DFT results

## AlIn2P2As (space group P3m1, trigonal)
MACE-MPA-0 (machine-learned potential) results
ΔE_f: -0.32 eV atom⁻¹

## CaCoPH (space group P4/nmm)
r2SCAN results
calculated E_g: 0.00 eV

## PtMg (space group P-6m2, hexagonal), in the unit cell of LiPt
PBEsol results
avg. NN distance r_NN: 2.626 Å
average distance from the Mg site to its 12 nearest neighbors: 2.671 Å

## NpRh4As3 (space group P4/mmm)
PBE results
atomic volume: 17.2 Å³/atom

## Sr3Mn2O8 (space group Cm, monoclinic)
r2SCAN+U results
magnetic moment per atom: 0.00 Bohr magnetons per atom

## Zn2SeTe (space group R3m)
PBEsol results
atomic volume: 25.2 Å³/atom

## Ba2SiTe4 (space group P21/m)
HSE06 results
calculated smallest direct band-gap energy E_g,dir: 1.83 eV

## KO (space group P63/mmc)
LDA results
atomic volume: 16.2 Å³/atom
experiment: KO (Cmce): volume 19.10 Å³/atom (diffraction)

## Fe2LaBaO6 (space group P4/mmm, tetragonal)
r2SCAN+U results
bulk modulus: 173 GPa

## AcCaN3 (space group Cm, monoclinic)
PBEsol results
atomic volume: 15.8 Å³/atom

## PdIn (space group Pm-3m)
PBEsol results
atomic volume: 17.1 Å³/atom

## Ba2ZnP2 (space group Ibam)
r2SCAN results
Fröhlich electron–LO-phonon coupling constant α for the conduction band: 1.13
large electron polaron binding energy: 33.8 meV
Fröhlich coupling constant for holes: 1.55
hole Fröhlich polaron binding energy E_pol: 46.3 meV
mean longitudinal optical phonon energy ħω_LO: 30 meV
clamped-ion dielectric constant ε_∞ for polaron modeling: 8.38

## magnesium telluride (space group Fm-3m, cubic), (001) biaxial strain, ε = +1%
HSE06@PBE results
calculated minimum direct band gap: 3.002 eV
experiment: unstrained MgTe (zincblende, F-43m): band gap 3.4 eV (direct, low temperature)

## Hf2ZrTiO8 (space group I-4)
PBE results
CBM effective mass: 2.97 m_0

## Al2InPAs2 (space group P3m1, trigonal)
PBEsol results
remark: without LO-TO splitting
highest phonon wavenumber at q = 0 (without LO–TO splitting): 413 cm^-1

## La2PtGe (space group Amm2)
r2SCAN results
D_calc: 8.56 g/cm3
crystal binding energy relative to isolated atoms: 5.45 eV atom⁻¹
DOS at the Fermi level: 0.386 per eV per atom

## ZrCo3Si2 (space group P6/mmm)
r2SCAN results
D_calc: 7.14 g/cm3
crystal binding energy relative to isolated atoms: 5.45 eV atom⁻¹
DOS at the Fermi level: 0.45 per eV per atom

## AlMnSi (space group P4/nmm, tetragonal), transition: Curie
PBE force theorem results
Curie-Weiss temperature Θ_CW from force-theorem exchange parameters: 708 K
width of the magnon spectrum from force-theorem calculations: 401 meV
force-theorem spin wave stiffness coefficient: 265 meV Å²

## NbLaSr2O6 (space group P21, monoclinic)
HSE06 results
calculated smallest direct band-gap energy E_g,dir: 5.33 eV

## Al2RhIr (space group P4/mmm, tetragonal), superlattice, 1/1 stacking
RPBE results
ΔE_f: -1.01 eV atom⁻¹

## AlCuRu (space group F-43m, cubic)
LDA results
lowest zone-center optical phonon frequency (negative if imaginary): 194.8 cm^-1

## Ba3Sr5 (space group I4/mmm)
PBEsol results
bulk modulus: 11 GPa

## Ru3Ir (space group P-6m2)
PET-OMat-S (machine-learned potential) results
atomic volume: 13.9 Å³/atom

## CdV3N (space group Pm-3m, cubic)
r2SCAN results
electronic density of states near the Fermi level (within about 0.2 eV): 1.317 states/eV per atom
directionally averaged bare plasma frequency: 3.600 eV
ρ_0λ averaged over transport directions: 8.058 10⁻¹⁶ Ω m²